Calculated properties

At the HSE06 level, rhombohedral RbIrCl$_6$ (R$\bar{3}$m, #166) shows a computed E$_g$ (direct) of 1.24 eV.

According to HSE06, orthorhombic C$_{12}$H$_{10}$Br$_2$CdN$_4$S$_4$ (P2$_1$2$_1$2, #18) has a computed E$_g$ (direct) of 3.52 eV and a computed band gap with SOC of 3.34 eV.

According to r2SCAN+rVV10, monoclinic C$_{14}$H$_{12}$CoF$_2$O$_6$ (P2$_1$/c, #14) has a computed E$_g$ (direct) of 1.73 eV.

According to HSE06, monoclinic ZrTi$_2$O$_6$ (Cm, #8) has a computed E$_g$ (direct) of 4.68 eV and a computed band gap with SOC of 4.68 eV.

According to HSE06, triclinic KCu$_2$MoCl$_8$ (P$\bar{1}$, #2) has a computed E$_g$ (direct) of 0.68 eV.

According to r2SCAN+U, zircon-type CaCrO$_4$ has a computed E$_g$ (direct) of 2.60 eV.

At the HSE06+D3 level, Sr2CaH6 (P-3m1) shows a computed E$_g$ (direct) of 3.77 eV, a computed band gap with SOC of 1.42 eV, a D$_{calc}$ of 2.75 g/cm³ and an E$_{hull}$ (compound itself excluded from the hull) of 54 meV atom⁻¹.

According to HSE06, rhombohedral V$_2$O$_3$(SO$_4$)$_2$ (R32, #155) has a computed E$_g$ (direct) of 1.82 eV.

According to HSE06, monoclinic Sn$_7$Ge$_3$O$_{20}$ (P2/c, #13) has a computed E$_g$ (direct) of 3.30 eV and a computed band gap with SOC of 3.30 eV.

At the HSE06 level, rhombohedral BaCd$_3$Br$_8$ (R$\bar{3}$m, #166) shows a computed E$_g$ (direct) of 3.77 eV and a computed band gap with SOC of 3.65 eV.

At the HSE06 level, monoclinic YAsO$_3$ (C2/c, #15) shows a computed E$_g$ (direct) of 4.53 eV and a computed band gap with SOC of 4.45 eV.

According to r2SCAN, monoclinic Cd$_2$(CN$_2$)F$_2$ (C2/m, #12) has a computed E$_g$ (direct) of 2.83 eV.

At the HSE06 level, monoclinic C$_8$H$_{14}$O$_6$ (P2$_1$, #4) shows a computed E$_g$ (direct) of 7.49 eV and a computed band gap with SOC of 7.46 eV.

At the HSE06 level, orthorhombic BaSi$_2$PN$_5$ (P2$_1$2$_1$2$_1$, #19) shows a computed E$_g$ (direct) of 5.21 eV.

When MgSe (F-43m) is measured, the band gap is 4.05 eV (zinc blende, 300 K) and the band gap is 4.0 eV (zincblende). According to GW (G0W0@r2SCAN), zincblende MgSe has a computed E$_g$ (direct) of 4.63 eV, a Z$_{VBM}$ of 0.79, a QP renormalization factor Z$_{CBM}$ of 0.83, a computed band gap with SOC of 4.51 eV and a computed spin-orbit-corrected direct band-gap energy of 4.51 eV.

According to HSE06, orthorhombic CaLaO(BO$_3$) (Pnma, #62) has a computed E$_g$ (direct) of 5.49 eV and a computed band gap with SOC of 5.49 eV.

At the HSE06 level, NaPbAuS2 (P2/c) shows a computed E$_g$ (direct) of 2.42 eV, a computed band gap with SOC of 1.19 eV and a computed spin-orbit-corrected direct band-gap energy of 2.18 eV.

Measurements on Cs2AgBiBr6 (Fm-3m) find a smallest direct gap of 2.5 eV (film, optical absorption). According to MS2, Cs$_2$AgBiBr$_6$ double perovskite has a computed E$_g$ (direct) of 2.48 eV.

According to r2SCAN, rhombohedral PdGa$_2$O$_5$ (R$\bar{3}$m, #166) has a computed E$_g$ (direct) of 2.16 eV.

At the HSE06 level, monoclinic Rb$_2$CaCd$_2$O$_4$ (C2/m, #12) shows a computed E$_g$ (direct) of 2.60 eV and a computed band gap with SOC of 2.54 eV.

At the HSE06 level, trigonal BaPtTeO$_6$ (P312, #149) shows a computed E$_g$ (direct) of 3.96 eV, a computed band gap with SOC of 3.77 eV and a computed spin-orbit-corrected direct band-gap energy of 3.77 eV.

According to HSE06, orthorhombic CuInPuS$_3$ (Cmcm, #63) has a computed E$_g$ (direct) of 1.20 eV.

At the HSE06 level, tetragonal LaAgAsF (P4/nmm, #129) shows a computed E$_g$ (direct) of 0.48 eV, a computed band gap with SOC of 0.30 eV and a computed spin-orbit-corrected direct band-gap energy of 0.37 eV.

When BaS (Fm-3m) is measured, the smallest direct gap is 3.94 eV (NaCl type, single crystal, 2 K, direct gap at X point). At the r2SCAN0 level, rocksalt BaS shows a computed E$_g$ (direct) of 4.17 eV.

According to HSE06, SO2F2 (Fmm2) has a computed E$_g$ (direct) of 8.46 eV.

According to HSE06, triclinic C$_{14}$H$_{17}$BF$_2$N$_4$ (P$\bar{1}$, #2) has a computed E$_g$ (direct) of 1.44 eV and a computed band gap with SOC of 1.42 eV.

At the HSE06 level, orthorhombic CaLaAgTeSe$_2$ (Cmcm, #63) shows a computed E$_g$ (direct) of 1.79 eV, a computed band gap with SOC of 1.69 eV and a computed spin-orbit-corrected direct band-gap energy of 1.69 eV.

At the r2SCAN+rVV10 level, Y6CoBr10 (P-1) shows a computed E$_g$ (direct) of 0.44 eV.

At the HSE06 level, Na2S2O3 (P21/c) shows a computed E$_g$ (direct) of 5.73 eV and a computed band gap with SOC of 5.68 eV.

At the r2SCAN+rVV10 level, monoclinic Mn$_2$PtS$_6$ (C2/m, #12) shows a computed E$_g$ (direct) of 0.91 eV and a computed band gap with SOC of 0.78 eV.

At the HSE06 level, triclinic La$_4$Zn$_2$TaVO$_{12}$ (P$\bar{1}$, #2) shows a computed E$_g$ (direct) of 3.11 eV and a computed band gap with SOC of 3.11 eV.

According to HSE06, tetragonal Ba$_2$HfS$_4$ (I4/mmm, #139) has a computed E$_g$ (direct) of 1.78 eV and a computed band gap with SOC of 1.62 eV.